DFT results

At the r²SCAN level, NbSiC$_2$ (space group P3m1, No. 156) shows a formation energy of 0.04 eV/atom. According to r²SCAN, zirconium monosulfide (ZrS) (space group P4/nmm, No. 129) has a formation energy of -1.69 eV/atom. According to GGA-PBE, Zr$_4$GeSb$_2$ (space group I4/mcm, No. 140) has a formation energy of -0.69 eV/atom. According to r²SCAN, Ti$_2$SnGeO$_8$ (space group Immm, No. 71) has a formation energy of -2.57 eV/atom. At the HSE level, aluminum antimonate (AlSbO$_4$) (space group Cmmm, No. 65) shows a formation energy of -2.14 eV/atom. At the r²SCAN level, half-Heusler LiMgP (space group F-43m, No. 216) shows a formation energy of -0.90 eV/atom. At the r²SCAN level, K$_4$BeAs$_2$ (space group R-3m, No. 166) shows a formation energy of -0.56 eV/atom. At the r²SCAN level, LuCo$_2$Be$_3$ (space group P6/mmm, No. 191) shows a formation energy of -0.18 eV/atom. According to r²SCAN, Tb$_2$RuGe$_2$ (space group C2/m, No. 12) has a formation energy of -0.89 eV/atom. According to r²SCAN+rVV10, Th$_2$Sb$_2$AsS (space group Pmma, No. 51) has a formation energy of -1.41 eV/atom. According to WC, MoTaCN (space group P3m1, No. 156) (remark: doubtful: it includes the strain energy of another functional's geometry) has a formation energy of -0.72 eV/atom. At the r²SCAN level, CaMnAs$_2$ (space group Imm2, No. 44) shows a formation energy of -0.90 eV/atom. According to HSE, Ba$_2$PbTeO$_6$ (space group C2/m, No. 12) has a formation energy of -1.92 eV/atom. At the GGA-PBE level, In$_2$AlGaAsSb$_3$ (space group Pm, No. 6) (superlattice period 2 + 2) shows a formation energy of -0.16 eV/atom. At the r²SCAN+rVV10 level, pyrargyrite Ag3SbS3 (space group R3c) shows a formation energy of -0.20 eV/atom. In experiments on it, the formation enthalpy is -141 kJ/mol (at 298 K, by electromotive force measurements). At the rev-vdW-DF2 level, strontium iodide (SrI$_2$) (space group Pnma, No. 62) shows a formation energy of -1.74 eV/atom. Experiment gives SrI2 (Pbca) a formation enthalpy of -558.1 kJ/mol (298 K). According to r²SCAN+rVV10, BeInF$_5$ (space group Pnma, No. 62) has a formation energy of -3.11 eV/atom. At the r²SCAN+rVV10 level, ZnBe$_2$Cl$_6$ (space group Ccce, No. 68) shows a formation energy of -1.60 eV/atom. According to r²SCAN+rVV10, tin(II) thiocyanate (Sn(SCN)$_2$) (space group P-1, No. 2) has a formation energy of 0.12 eV/atom. At the r²SCAN level, NaAg$_2$TaTe$_4$ (space group P-42m, No. 111) shows a formation energy of -0.43 eV/atom. According to r²SCANh, MgWN$_2$ (space group P6$_3$/mmc, No. 194) has a formation energy of -1.07 eV/atom. According to r²SCAN, Ba$_4$Pt$_3$Si (space group P-6m2, No. 187) has a formation energy of -0.69 eV/atom. At the r²SCAN+rVV10 level, HgIrTe$_2$Cl (space group Pc, No. 7) shows a formation energy of -0.47 eV/atom. At the r²SCAN level, AuMo$_3$SeI$_5$ (space group P-1, No. 2) (ISPIN = 1) shows a formation energy of -0.43 eV/atom.